Calculated properties

Q: What does GGA-PBEsol give for Ti₂TaV₃C₄ [#5] (remark: doubtful: it relaxed to a cell whose proportions differ from the given one's by over 8%)?
A: The V/N is 11.3 Å3/atom.

Q: What does MACE-MPA-0+D3(BJ) (machine-learned potential) give for Hf2PtS2Se4 [Cm]?
A: The V/N is 22.3 Å3/atom.

Q: What does r²SCAN+rVV10 give for Ge₅Te₃ [#164]?
A: The V/N is 26.7 Å3/atom.

Q: What does GGA-PBEsol give for double perovskite NaLa₂TaO₆ ((100) in-plane biaxial strain of +2.4%)?
A: The V/N is 14.1 Å3/atom.

Q: What does mBEEF give for Zr₂S [#164]?
A: The V/N is 20.1 Å3/atom.

Task: estimate the r²SCAN+U result for NiTeO2 [P1].
Answer: V/N 16.6 Å3/atom

Task: estimate the r²SCAN+D3 result for Ti₅Ge₃ [#193].
Answer: V/N 15.7 Å3/atom
In the lab, it shows a volume of 16.06 Å³/atom (diffraction).

Q: What does LDA give for Sn₅Ge₂Si₃ [#44] ((100) in-plane biaxial strain of -0.8%)?
A: The V/N is 26.8 Å3/atom.

Q: What does HSE12s give for SrCO₃ [#160]?
A: The V/N is 12.9 Å3/atom.
When SrCO3 (Pnma) is measured, the volume is 12.95 Å³/atom (diffraction).

Task: estimate the LDA result for alpha-PbO2-type SnO₂ ((001) in-plane biaxial strain of +1.6%).
Answer: V/N 11.7 Å3/atom
In the lab, unstrained SnO2 (P42/mnm) shows a volume of 11.91 Å³/atom (diffraction).

Task: estimate the SCAN+rVV10 result for TaS [#109].
Answer: V/N 15.1 Å3/atom

Q: What does r²SCAN give for Mg₃Ni₂Ga₃ [#63]?
A: The V/N is 16.3 Å3/atom.